Simulation summary

NaLu2HF6 in P3 was studied in an estimate of Ce³⁺'s light (PBEsol ΔSCF and a learned potential's force constants, scaled to measurement), where its est. Ce(III) 5d-to-4f transition energy in emission equals 3.63 eV.